[DFT-r2SCAN] Mg13 Pb5 Tl1 (space group P3m1): mass per unit volume = 5.28 g/cm3, ΔE vs. competing phases = 33 meV per atom, E_coh = 2.14 eV/atom, DOS at the Fermi level = 0.15 per eV per atom
[DFT-PBEsol] LuBi2O4Cl (space group P4/mmm): G_H = 42.04 GPa, E_Hill = 107.4 GPa, C11 = 181.0 GPa, C12 = 101.7 GPa, C13 = 33.86 GPa
[DFT-PBEsol] Cd1 S2 Zn1 (space group P3m1), under uniaxial strain of -1% in the [0001] direction: lowest zone-centre optic mode frequency (negative when imaginary) = 48.93 cm^-1, direction-averaged optical dielectric constant = 6.165, orientationally averaged refractive index in the long-wavelength limit = 2.483
[r2SCAN+rVV10] Ba3 Hg1 Sn2 (space group Pmn2₁): compression modulus = 24 GPa
[HSE06 multiphonon and radiative capture coefficients in Shockley-Read-Hall statistics] C in 4 nm of Ga17In19N36: log10 of the Shockley–Read–Hall lifetime = -8.70 s
[DFT-r2SCAN] Pb2SnSe3 (space group I4/mmm): E_form = -0.59 eV/atom
[DFT-r2SCAN] B1 Cu1 Pt1 (space group Fdd2): magnetic moment per atom = 0.00 μB per atom
[DFT-PBEsol] rock-salt CaS: compression modulus = 62 GPa [measured: bulk modulus 56.7 GPa (oldhamite, isothermal, high-pressure XRD)]
[GFN1-xTB (tight binding)] beta-tin Ge (space group I41/amd): volume per atom = 19.2 Å³ per atom [measured: Ge (Fd-3m): volume 22.63 Å³/atom (298 K, diffraction)]
[DFT (LDA)] N2 O1 Ti2(0 1 0) surface (space group Cmc2₁), t_film = 6.0 Å: surface electron affinity = 2.90 eV
[DFT-r2SCAN] Cs2 F4 Pb1 (space group Aea2): ε(0) = 10.2
[DD-r2SCANH with spin-orbit coupling] Be10 P2 Se7 (space group P3m1): E_g^dir − E_g (DD-r2SCANH) = 0.87 eV
[DFT-r2SCAN] Al1 Lu1 O3 (space group P6₃cm): volume per atom = 11.2 Å³ per atom
[DFT-PBEsol] α-Sn (space group Fd-3m), +3% (001) biaxial strain: volume per atom = 35.8 Å³ per atom [measured: unstrained Sn (Fd-3m): volume 34.19 Å³/atom (diffraction)]
[DFT-r2SCAN] TiMoN2, (10-10) film, about 7 Å thick, with C for the outermost N: average DOS within approximately ±0.2 eV of the Fermi level = 0.454 states/eV per atom
[DFT-r2SCAN] V2IrB2 (space group P4/mbm): E_form = -0.70 eV/atom
[rev-vdW-DF2] Bi1 In1 (space group P4/nmm): E_form = 0.00 eV/atom
[DFT-PBE] Br6 K2 W1 (space group Fm-3m): maximum local moment m_max = 1.28 Bohr magnetons, magnetization = 0.08 T, magnitude of the spin polarization at the Fermi level = 100 %, ferromagnetic stabilization energy relative to the lowest competing magnetic order = 38 meV per magnetic atom
[DFT-PBEsol] GeBiSbTe4 (space group C2/m), +1% biaxial strain in the (010) plane: theoretical band-gap energy = 0.00 eV [measured: unstrained GeBiSbTe4 (trigonal, R-3m): band gap 0.2 eV]
[r2SCAN+rVV10] K2 Pt1 Sr2 (space group R-3m): volume per atom = 50.5 Å³ per atom
[PBE0@PBE] Al1 As1 Ga1 Sb1 (space group Pm), neutral As on the Sb site (As_Sb) (site 3 of 4), supercell size: 32 atoms: theoretical widest DOS gap near the Fermi level E_F = 1.369 eV, theoretical energy of the lowest unoccupied state relative to the highest occupied state = 1.369 eV
[DFT-PBE] Au1 La1 O3 (space group Pbcm): volume per atom = 15.5 Å³ per atom [measured: volume 15.02 Å³/atom (diffraction)]
[DFT-r2SCAN] Al3 Ni1 Ru1(1 1 0) surface (space group I4mm), t_film = 8.7 Å (remark: doubtful: it includes the strain energy of another functional's geometry): surface energy per unit area = 1.75 J/m^2
[DFT-r2SCAN] NaGeNbO5 (space group C2/c): theoretical min. direct gap = 3.43 eV
[DFT-r2SCAN] MgZn3 (space group P63/mmc): volume per atom = 15.5 Å³ per atom
[DFT-r2SCAN] antifluorite Rb₂Se, +1.5% biaxial strain in (001), no Poisson relaxation: strain energy per atom = 2.031 meV per atom, average in-plane stress (tensile positive) = 0.506 GPa
[r2SCAN with the coupling to phonons] Hg1 Pt5 Si1 (space group P4/mmm): linear specific heat coefficient at the r2SCAN level = 16.22 mJ/(mol K²)
[DFT-r2SCAN] K1 La1 Mo2 O6 (space group Fm-3m): maximum local moment m_max = 0.71 Bohr magnetons, magnetization = 0.00 T, magnitude of the spin polarization at the Fermi level = 0.0 %, ferromagnetic stabilization energy relative to the lowest competing magnetic order = -58 meV per magnetic atom
[DFT-r2SCAN] Fe6 Ga2 Ge4 Ti1 (space group P6/mmm): mass per unit volume = 7.59 g/cm3, ΔE vs. competing phases = 11 meV per atom, E_coh = 4.31 eV/atom, DOS at the Fermi level = 0.48 per eV per atom
[DFT-r2SCAN] Be2 Co1 Pd2 (space group I4/mmm): mass per unit volume = 8.83 g/cm3, ΔE vs. competing phases = 121 meV per atom, E_coh = 4.44 eV/atom, DOS at the Fermi level = 0.40 per eV per atom
[DFT-HSE06] Bi1 F1 O1 (space group P1): E_form = -1.64 eV/atom
[DFT-r2SCAN] B2 Ir3 Y1 (space group C2/m): theoretical band-gap energy = 0.00 eV